First-principles data

crystal	symmetry	system	functional	result	experimental value
NaPdBr₄	No. 14	-	r2SCAN+rVV10	volume 26.8 Å³/atom	-
Al₂SeSCl₂	No. 6	-	GW (G0W0 from HSE06)	onset of strong absorption (10 per μm) 6.635 eV; reflectance at 589 nm 9.617 %; refractive index at 589 nm 1.899; extinction coefficient at 589 nm 0.000; refractive index at 193 nm 2.498; extinction coefficient at 193 nm 0.053	-
LaFe2P2	I4/mmm	-	r2SCAN	highest phonon frequency 374 cm-1; mean phonon frequency 217 cm-1; Debye temperature of the mean phonon frequency 416 K; widest phonon gap 16 cm-1; zero point energy 40.3 meV/atom; isochoric specific heat at 298 K 0.359 J/(g K)	-
BaAuPuTe₃	No. 63	-	r2SCAN+rVV10	electron density of states mass 7.3 m_e; effective density of conduction states at 300 K 4.9e+20 per cm³; distance to the next conduction band of its spin 0.00 eV; distance to the conduction bottom of the other spin 0.76 eV; hole mass 0.69 m_e; hole density of states mass 0.45 m_e	-
HgIn₂Te₂	No. 11	-	r2SCAN+rVV10	unscreened plasma energy of free electrons 4.34 eV; least unscreened plasma energy over polarisations 4.05 eV; lowest plasmon 13.06 eV; sunlight absorbed by an opaque piece 48 %; daylight through a 10 nm film 23 %; width of hyperbolic range 0.00 eV	-
Zr₂Nb₄C₃Sb₃	No. 15	-	r2SCAN	electrons per atom (filled shells, Sb 5s) 1.5; band centre from the Fermi level (filled shells, Sb 5s) -10.11 eV; electrons per atom (filled shells, Sb 5p) 3.5; band centre from the Fermi level (filled shells, Sb 5p) -3.63 eV	-
Ti₂NbIn	No. 225	-	rMS-RPBEl	volume 18.0 Å³/atom	-
AlVO₄	No. 63	-	r2SCAN	electrons per atom (filled shells, Al 3p) 0.6; band centre from the valence band top (filled shells, Al 3p) -4.02 eV; electrons per atom (filled shells, V 3d) 2.9; band centre from the valence band top (filled shells, V 3d) -3.28 eV; electrons per atom (filled shells, O 2p) 4.9; band centre from the valence band top (filled shells, O 2p) -2.50 eV	-
Ba₂Mg₂P₂O	No. 194	-	HSE06	computed smallest direct gap 2.184 eV	-
Y₂MgRh₂	No. 71	-	r2SCAN	formation energy -0.75 eV/atom	-
α-quartz-type FePO₄	No. 152	-	r2SCAN+U	largest atomic moment 3.86 μB; magnetisation 0.00 T; lead of parallel spins over the best other order -16 meV per magnetic atom	FePO4 (Pnma): ordered moment 4.15 μB (for Fe, at 2 K, by neutron diffraction, on a powder)
Mo4Al2CN	P-31m	-	PET-OMat-S (machine-learned potential)	shear modulus (Hill average) 60.29 GPa; Young's modulus (Hill average) 165.0 GPa; elastic constant C11 257.5 GPa; elastic constant C12 197.5 GPa; elastic constant C13 159.1 GPa; elastic constant C33 337.7 GPa	-
CsAgMn2I8	R-3	-	r2SCAN+U+rVV10	electrons per atom (filled shells, Cs 5p) 6.0; band centre from the Fermi level (filled shells, Cs 5p) -7.67 eV; electrons per atom (filled shells, Ag 4d) 9.7; band centre from the Fermi level (filled shells, Ag 4d) -3.75 eV; electrons per atom (filled shells, Mn 3d) 5.3; band centre from the Fermi level (filled shells, Mn 3d) -3.84 eV	-
Ti2Co	Cmcm	-	r2SCAN	interband ε2 (3 eV) 21; interband ε2 (5 eV) 8.9	-
ScAlSe₃	No. 62	temperature: 300 K	r2SCAN+rVV10	lattice thermal conductivity (a) 4.1 W/(m K); lattice thermal conductivity (b) 14 W/(m K); lattice thermal conductivity (c) 4.2 W/(m K)	-
Pm-3m BaSnO3(100) on Pn-3m Cu2O(110), fit 2	-	-	r2SCAN+rVV10 with HSE06 band edges	valence offset (film less substrate) -1.65 eV; conduction offset (film less substrate) -1.02 eV	-
CoAgAs	No. 11	-	r2SCAN+rVV10	density 9.03 g/cm³; energy above competing phases 75 meV/atom; cohesive energy 3.82 eV/atom; states at Fermi level 0.33 per eV per atom	-
TlSbB₂O₆	No. 9	-	r2SCAN	electron mass (along c) 0.75 m_e; electron mass (normal to the bc plane) 1.2 m_e; electron mass (along b) 4.6 m_e	-
ZnBe₃Se₄	No. 215	aluminum at the zinc position (AlZn)	r2SCAN with HSE06 band edges	transition level above valence band (+1/-1) 3.39 eV; transition level below conduction band (+1/-1) 0.17 eV	-
SrCaRu₂Si₄	No. 6	ruthenium-99 Mössbauer spectra	r2SCAN	mean isomer shift against Ru metal -0.28 mm/s	-
Cs₂TlIrI₆	No. 225	-	r2SCAN+rVV10	volume 41.2 Å³/atom	-
WMoS₄	No. 187	(0001) surface, top layer S, then Mo, from the bulk band edges	HSE06	surface ionization energy 5.58 eV	-
In₈Ga₆Sn	No. 148	-	r2SCAN	electrons per atom (filled shells, Ga 4p) 1.8; band centre from the Fermi level (filled shells, Ga 4p) -3.81 eV; electrons per atom (filled shells, Sn 5s) 1.4; band centre from the Fermi level (filled shells, Sn 5s) -6.84 eV; electrons per atom (filled shells, Sn 5p) 2.5; band centre from the Fermi level (filled shells, Sn 5p) -3.06 eV	-
Ba₁₆Ga₆O	No. 5	(1 0 1) surface	RPBE	adsorption energy of whole N2 in RPBE -0.82 eV	-